First-principles data

With HISS, we obtain for CaYCu₂Ge₂ [P3̄m1] a calculated band gap of 0.00 eV. Calculations on KAu2PSe4 [I222] with GW (G0W0@r²SCAN) yield a calculated band gap of 2.49 eV. With r²SCAN, we obtain for the (101) FeCo₅ surface [P4/mmm] (d_slab = 14.3 Å) a calculated band gap of 0.00 eV. With r²SCAN, we obtain for ZrTa₂C₂ [Cm] (spin-unpolarized) a calculated band gap of 0.00 eV. Calculations on AlTaVO₆ [P4₂nm] with HSE06 yield a calculated band gap of 3.11 eV. Calculations on InTeAt [P21/c] with r²SCAN+rVV10 yield a calculated band gap of 1.66 eV. With HSE06, we obtain for NaSrVS₄ [P2₁/m] a calculated band gap of 2.12 eV. Calculations on NaTlMg₂Cl₈ [P2/m] with HSE06 yield a calculated band gap of 2.90 eV. With revTPSS, we obtain for YTiBr₆ [Fm3̄m] a calculated band gap of 0.00 eV. Calculations on TiSiO4 [I-4] (+3% biaxial strain in the (001) plane) with GW (G0W0@HSE06) yield a calculated band gap of 7.59 eV. With HSE06, we obtain for Co₃F₈·2H₂O [P1̄] a calculated band gap of 1.87 eV. With B3LYP, we obtain for CuSCN [Pbca] a calculated band gap of 3.91 eV. Measurements on CuSCN (phase not stated) find a band gap of 3.5 eV. Calculations on Ba₂AgGaO₄ [P4/mmm] with HSE06 yield a calculated band gap of 2.67 eV. With GGA-PBEsol, we obtain for ordered Ga₀.₅Al₀.₅P₀.₅As₀.₅ [Pmm2] (at 1.5 GPa) a calculated band gap of 1.08 eV. Calculations on SrAgZn₂Ga [Imm2] with HSE06 yield a calculated band gap of 0.00 eV. Calculations on AgSe2TaO7 [Cmcm] with rev-vdW-DF2 yield a calculated band gap of 2.09 eV. Experimentally, AgSe2TaO7 (Cmcm) has a band gap of 3.55 eV (powder, 295 K, diffuse reflectance). With HSE06, we obtain for Mg₂GeS₄ [Fd3̄m] a calculated band gap of 1.28 eV. With r²SCAN+SOC, we obtain for LaLuAl₂O₆ [P4/mmm] a calculated band gap of 3.71 eV. Calculations on CaIn₂Si₂ [P3̄m1] with HSE06 yield a calculated band gap of 0.00 eV. With HSE06, we obtain for SrCu₂(TeO₃)₂Cl₂ [P2₁] a calculated band gap of 3.39 eV. Calculations on CuAuGa₂Se₄ [I4̄2m] with HSE06 yield a calculated band gap of 0.43 eV. With HSE06, we obtain for GeOF₂ [P3₁21] a calculated band gap of 6.34 eV. Calculations on Ca₂Pd₃PtAl₄ [P4̄m2] with r²SCAN yield a calculated band gap of 0.00 eV. With r²SCAN+rVV10, we obtain for SnPb₇Si₄ [P1] a calculated band gap of 0.00 eV.